Calculated properties

r²SCAN gives Ca3Al11 (space group Immm) a volume per atom of 20 Å^3/atom. r²SCAN predicts that NbPd9Sb2 (space group P4/mmm) has a volume per atom of 16 Å^3/atom. r²SCAN gives Cd4ZnSe3STe (space group C2) (C2 order with 40% unlike pairs) a volume per atom of 28 Å^3/atom. SevenNet-0 (machine-learned potential) gives BiCuIn2 (space group R3m) (+2.4% biaxial strain in the (0001) plane) a volume per atom of 25 Å^3/atom. r²SCAN predicts that CoIr3La2P4 (space group P-4m2) has a volume per atom of 17 Å^3/atom. r²SCAN predicts that LaRuZn2 (space group P21/m) has a volume per atom of 19 Å^3/atom. r²SCAN gives CoMo2Ni2Si4 (space group P-3m1) a volume per atom of 14 Å^3/atom. vdW-DF2 predicts that CFeGaSc2 (space group P4/mmm) has a volume per atom of 16 Å^3/atom. Measurements on C11H8Br2 (P-1) find a volume of 11.50 Å³/atom (93 K, diffraction). r2SCAN+rVV10 predicts that C11H8Br2 (space group P-1) has a volume per atom of 11 Å^3/atom. HSE06 gives Mo6Ta (space group I4/mmm) a volume per atom of 16 Å^3/atom. r²SCAN predicts that HfNb2Cu (space group P4/mmm) has a volume per atom of 18 Å^3/atom. r²SCAN gives Au2GePd3 (space group Cmmm) a volume per atom of 16 Å^3/atom. GGA-PBEsol predicts that AgBiCoIn (space group Pmn21) (-0.75% uniaxial strain along [100]) has a volume per atom of 20 Å^3/atom. r²SCAN gives AgAl2Ba (space group R-3m) a volume per atom of 27 Å^3/atom. r2SCAN+rVV10 predicts that Mg2O4S2 (space group I41/amd) has a volume per atom of 16 Å^3/atom. Measurements on unstrained AgAlSe2 (I-42d) find a volume of 23.83 Å³/atom (diffraction). WC predicts that chalcopyrite AgAlSe2 (space group I-42d) (-1% uniaxial strain along [001]) has a volume per atom of 24 Å^3/atom. GGA-PBEsol gives BaLaNbO6Zn (space group P1) a volume per atom of 13 Å^3/atom. PBEsol+U predicts that Mg2NiO3 (space group Immm) has a volume per atom of 9 Å^3/atom. r²SCAN predicts that CoPt2Rh6 (space group C2/m) has a volume per atom of 14 Å^3/atom. r²SCAN predicts that Ga2In2Mg (space group P4/mbm) has a volume per atom of 22 Å^3/atom. r²SCAN predicts that F5SrY (space group C2/c) has a volume per atom of 14 Å^3/atom. r²SCAN predicts that Pt2SbSc5 (space group I4/mcm) has a volume per atom of 21 Å^3/atom. r²SCAN gives CaP2Rh2 (space group P3221) a volume per atom of 18 Å^3/atom. r²SCAN predicts that HgO6PuRb2 (space group C2/m) has a volume per atom of 17 Å^3/atom. GGA-PBEsol gives NiO5Ti2 (space group Cmcm) a volume per atom of 11 Å^3/atom. r²SCAN predicts that As4Pd3Sr2Zr (space group P-4m2) has a volume per atom of 21 Å^3/atom. In experiments on unstrained GeS (Pnma), the volume is 20.48 Å³/atom (diffraction). rev-vdW-DF2 gives GeS (space group P3m1) (+2% biaxial strain in the (0001) plane) a volume per atom of 24 Å^3/atom. PET-OMat-S (machine-learned potential) predicts that Al8NiRh3 (space group Pm-3m) has a volume per atom of 16 Å^3/atom. r²SCAN predicts that GeB4O7 (space group Pmn21) has a volume per atom of 8 Å^3/atom. r²SCAN predicts that NiPt2Si (space group Fmmm) has a volume per atom of 13 Å^3/atom. MACE-MPA-0 (machine-learned potential) predicts that Ba6K3O3P2Sb (space group C2/m) has a volume per atom of 30 Å^3/atom. As measured, O4Rb4Sn (P-1) has a volume of 22.45 Å³/atom (293 K, diffraction). r²SCAN gives O4Rb4Sn (space group P212121) a volume per atom of 23 Å^3/atom.